First-principles data

- monoclinic Ca3Sc2HfAs6 in C2/m: DFT (r2SCAN) reflectance at 450 nm 30 %, reflectance at 550 nm 36 %, reflectance at 633 nm 37 %, reflectance at 650 nm 37 %
- tetragonal RhNbO4 in I41md, 600 K: DFT (r2SCAN) κL along a in a single 100 nm grain 4.4 W/m·K, κL ∥ b (within one 100 nm grain) 4.4 W/m·K, grain-interior phonon thermal conductivity parallel to c at 100 nm grain size 3.9 W/m·K
- alpha-Li5AlO4, O vacancy, Wyckoff 8c, x = 0.23, y = 0.24, z = 0.75, in the chemical potential limit that most favors the defect: r2SCAN with HSE06 band edges (remark: further charges may be stable) formation energy (charge +2, Fermi level at VBM) -5.19 eV, formation energy (charge +1, Fermi level at VBM) -2.66 eV, formation energy (charge 0, Fermi level at VBM) 1.02 eV
- Rh(111)/AgScSe2(10-12) interface: r2SCAN+rVV10 shortest film–substrate distance 2.43 angstrom, interface dipole Δ 0.704 eV
- amorphous Si38N29H20C13 (ρ = 2.526 g/cm³): r2SCAN with HSE06's shift (remark: a learned potential made the glass; this method failed a lab check: refractive index) refractive index at 633 nm 2.172
- tetragonal Y2Cu2In in P4/mbm: DFT (r2SCAN) density 6.61 g/cm³, decomposition energy (negative if stable) -25 meV per atom, cohesive energy Ec 4.12 eV/atom, density of states at the Fermi energy 0.80 per eV per atom
- trigonal Ca3Al3Si2TaO14 in P321: hybrid DFT (HSE06) formation energy per atom -3.2 eV/atom
- monoclinic Ca2N2I in C2/c: r2SCAN shifted to the HSE06 gap nb(589 nm) 2.12, refractive index (589 nm, 8° from c) 1.98, 589 nm index of refraction with vibration direction approximately normal to (100) 2.27
- zinc-blende InAs in F-43m: PBE0 bulk modulus B0 60 GPa [measured: bulk modulus 58 GPa (300 K)]
- LiReAl2 in P4/mmm: DFT (r2SCAN) theoretical E_gap 0.0 eV
- monoclinic Zn3Ta2O8 (110) surface in C2/c: DFT (r2SCAN) VBM depth below vacuum 7.5 eV
- 2H-BaNiO3: HSE06+BSE photon energy of the first optically allowed exciton resonance 2.750 eV
- rhombohedral Sr3Pt8Ga in R3m: DFT (r2SCAN) perceptual lightness L* 79, a* -1, b* 3, chroma (C*ab) 3
- tetragonal Zr5TaSi4 in P4/m: DFT (r2SCAN) reflectance at 450 nm 45 %, reflectance at 550 nm 48 %, reflectance at 633 nm 51 %, reflectance at 650 nm 51 %
- triclinic Bi3O2(AsO4)2 in P-1: DFT (r2SCAN) cell volume per atom 14 A^3/atom [measured: volume 14.34 Å³/atom (diffraction)]
- rhombohedral LaAuPd2 in R3m: DFT (LDA) theoretical E_gap 0.0 eV